Simulation summary

Within r2SCAN+U+rVV10, trigonal sodium silver manganese bromide (NaAgMnBr6) [#149] is found to have an EFG V_zz (Na) of -0.111 ×10²¹ V/m², an asymmetry parameter of the electric field gradient at Na of 0.00, a magnitude of the Na quadrupole coupling constant of 0.278 MHz, a highest Na NQR frequency of 0.139 MHz, an EFG V_zz (Ag) of 0.53 ×10²¹ V/m² and an asymmetry parameter of the electric field gradient at Ag of 0.00.
Within r2SCAN+U, Magnéli phase Ti6O11 is found to have a mass loss as O2 in the first decomposition step of 3.5 %.
tetragonal V-Mo-Al compound VMo5Al2 [#115] was studied in DFT-r2SCAN, where its V-3d N(E_F) per eV per V atom equals 0.51, its Mo-4d N(E_F) per eV per Mo atom equals 0.34 and its Al-3p N(E_F) per eV per Al atom equals 0.058.
tetragonal silver gallium iodide (AgGaI4) [#82] was studied in r2SCAN+rVV10 shifted to the HSE06 gap, where its long-wavelength limit of the optical refractive index n_∞ equals 2.12, its optical dielectric constant equals 4.51, its refractive index at 589 nm equals 2.22, its static electronic birefringence equals 0.004, its optical anisotropy Δn (589 nm) equals 0.004 and its ν_d equals 14.
Within G0W0+BSE, Sr2ScNbO6 [I4/m] is found to have an exciton binding energy (lowest direct state) of 0.772 eV and a refractive index n at 589 nm with electron-hole interaction of 2.154.
monoclinic manganese phosphide (Mn3P2) [#12] was studied in DFT-r2SCAN, where its plasma frequency equals 2.04 eV, its r.m.s. Fermi speed equals 2.20 ×10⁵ m/s, its ρλ equals 28.2 ×10⁻¹⁶ Ω m², its minimum plasma energy ħω_p equals 1.81 eV, its ω_p,max equals 2.32 eV and its ρ_0λ along the best axis equals 22.3 ×10⁻¹⁶ Ω m².
Within PBEsol0, Pb3Sn2SeTe4 [R-3m] is found to have a volume of 31 Å3/atom.
Within DFT-HSE06, Rb2MoSe2S [C2/m] is found to have a computed electronic band gap of 1.2 eV.
Within DFT-HSE06, Co2WSi2 [Fmmm] is found to have a density of states within about 0.4 eV of the Fermi energy of 0.413 states/eV per atom.
Within r2SCAN+rVV10, orthorhombic indium chromium selenide (InCrSe3) [#62] (300 K) is found to have a median MFP of heat-carrying phonons of 64 nm, a median velocity of the phonons responsible for heat conduction of 1.7 km/s and a median lifetime of heat-carrying phonons of 37 ps.
monoclinic gold chloride (AuCl3) [#14] was studied in r2SCAN+rVV10, where its volume equals 26 Å3/atom. In the lab, it shows a volume of 26.81 Å³/atom (diffraction).
an InxGa1−xP (x = 0.875)/InAs1−xPx (x = 0.8125) heterostructure on a (001) InP substrate was studied in HSE06 + spin-orbit coupling, where its conduction band offset E_c(InAs0.1875P0.8125) − E_c(In0.875Ga0.125P) equals -0.100 eV, its valence band offset E_v(In0.875Ga0.125P) − E_v(InAs0.1875P0.8125) equals -0.079 eV, its computed bandgap of In0.875Ga0.125P equals 1.345 eV and its computed bandgap of InAs0.1875P0.8125 equals 1.166 eV.
Within r2SCAN+rVV10, Cu3Al(001) [Pmmn]/SrZn2P2(10-11) [P-3m1] is found to have a minimum distance across the interface d_min of 2.42 Å and a potential step due to the interface dipole of 1.35 eV.
Within DFT-r2SCAN, tetragonal Co-Ni-Pt compound CoNiPt4 [#123] (remark: metallic, and in good metals electrons carry most of the heat) is found to have a bulk/shear modulus ratio of 2.48, a speed of sound (longitudinal) of 4.57 km/s, a shear sound velocity of 2.34 km/s, an average sound velocity of 2.62 km/s, a Θ_D of 324 K and a theoretical minimum κ_L of 0.89 W/(m K).
cubic Zr-Co-Ir-In compound ZrCoIrIn [#216] was studied in DFT-r2SCAN, where its volume equals 17 Å3/atom.
Within r2SCAN + spin-orbit coupling, holes in Cs4PbCl6 [R-3c] (remark: The holes are so heavy that they may hop rather than move in bands, which the calculation assumes) is found to have a thermopower at room temperature for a doping level of 1e+18 cm⁻³ of 744 μV/K, a thermopower at room temperature for a doping level of 1e+19 cm⁻³ of 546 μV/K, a thermopower at room temperature for a doping level of 1e+20 cm⁻³ of 347 μV/K and a thermopower at room temperature for a doping level of 1e+21 cm⁻³ of 142 μV/K.